First-principles data

compound  space group  system  method  remark  result  lab value
B2CoFe  P21/m, #11  -  r2SCAN  -  shear modulus 158 GPa; Young's modulus E 397 GPa  -
PtS2/WTe2 vdW heterojunction  -  -  HSE06 with r2SCAN's spin-orbit shift  -  computed Eg(WTe2) 1.14 eV; computed Eg(PtS2) 2.62 eV  -
Ca3Pd7P4  C2/m  -  r2SCAN  -  maximum ρλ over the transport axes 38.8 ×10⁻¹⁶ Ω m²  -
Ge3O12Sb4  I-43d, #220  -  r2SCAN  -  effective mass of electrons 1.50 m_0  -
CoNiAl12  P-1  -  r2SCAN  -  a 5.321 angstrom; b-axis lattice constant 5.476 angstrom; unit-cell parameter c 8.128 angstrom; density ρ 3.483 g cm⁻³; ⟨dNN⟩ 2.531 angstrom; shortest Al–neighbor distance in the first coordination shell 2.446 angstrom  -
NaCl-type strontium oxide  -  +3% biaxial strain parallel to (110), zero out-of-plane strain  optB86b-vdW  -  computed band-gap energy 3.23 eV  unstrained SrO (Fm-3m): band gap 5.7 eV
O4ScY  Cm, #8  +2% biaxial strain parallel to (010), zero out-of-plane strain  PBEsol  -  strain energy 10.39 meV/atom; mean biaxial stress (tension positive) 6.946 GPa  -
MoN9  Pm-3m, #221  double counting: following, bands: r2scan, kelvin: 600  r2SCAN+DMFT at 600 K  -  spectral weight on magnetic ions normalised to the total at the poorer edge of the DMFT energy gap, assigned 0 if there is no gap or a broad band sets it 0.00 %  -
Ag2GeHgS4  I-4, #82  -  MACE-MPA-0 (machine-learned potential)  -  average volume per atom 23.9 A^3/atom  -
O3ScTi  Pm-3m, #221  -  SCAN  doubtful: it includes the strain energy of another functional's geometry  ΔHf -3.02 eV/atom  -
C5H4O2N4  P-1, #2  boron substituting for carbon  r2SCAN+rVV10, against HSE06's band edges  -  deepest defect level measured from the nearest band edge 1.15 eV; donor ionization energy ΔED from the conduction band edge 2.06 eV; dopant acceptor ionisation energy from the valence-band edge 2.01 eV  -
SrAgAuSn2  I-4m2  -  r2SCAN  -  maximum ρλ over the transport axes 18.7 ×10⁻¹⁶ Ω m²  -